DFT results

DFT-r2SCAN gives K₃Ac₂BiO₆ (space group C2/m) a formation energy of -2.33 eV/atom.

DFT-PBEsol predicts that SrMgCu (space group P4/nmm) has a formation energy of -0.03 eV/atom.

DFT-r2SCAN gives Y₄Cu₃Zn (space group Pmmm) a formation energy of -0.26 eV/atom.

DFT-r2SCAN predicts that Ba₄P₂O (space group I4/mmm) has a formation energy of -1.68 eV/atom.

DFT-r2SCAN gives ZrCu₄Au (space group F-43m) a formation energy of -0.29 eV/atom.

DFT-r2SCAN gives PdPtGe (space group P-62m) a formation energy of -0.50 eV/atom.

DFT-r2SCAN predicts that BaSr14La (space group P4/mmm) has a formation energy of 0.03 eV/atom.

PET-OMat-S (machine-learned potential) predicts that YCu₃P (space group P4mm) has a formation energy of -0.51 eV/atom.

DFT-r2SCAN predicts that CaMn3Cu2 (space group P6/mmm) has a formation energy of 0.02 eV/atom.

DFT-PBE predicts that zircon-type EuVO₄ has a formation energy of -2.75 eV/atom.

r²SCAN, corrected for spin-orbit coupling predicts that TlPbI₃ (space group Cmcm) has a formation energy of -0.68 eV/atom.

r²SCAN+rVV10 gives Rb₂Zn₂OSeS (space group Cm) (remark: doubtful: it includes the strain energy of another functional's geometry) a formation energy of -1.34 eV/atom.

DFT-PBEsol gives Sn₃STe₂ (space group Cm) a formation energy of -0.34 eV/atom.

DFT-r2SCAN predicts that Nb₂CoIr₅ (space group Amm2) has a formation energy of -0.58 eV/atom.

PBE+D3 gives alpha-GeTe (space group R3m) (remark: D3 may have made this false) a formation energy of -0.12 eV/atom. In the lab, GeTe (R3m) shows a formation enthalpy of -49.5 kJ/mol, or -0.2565 eV/atom (powder, 298 K).

PET-OMAD-S (machine-learned potential) gives Ti₂AgB₂ (space group Cmmm) a formation energy of -0.65 eV/atom.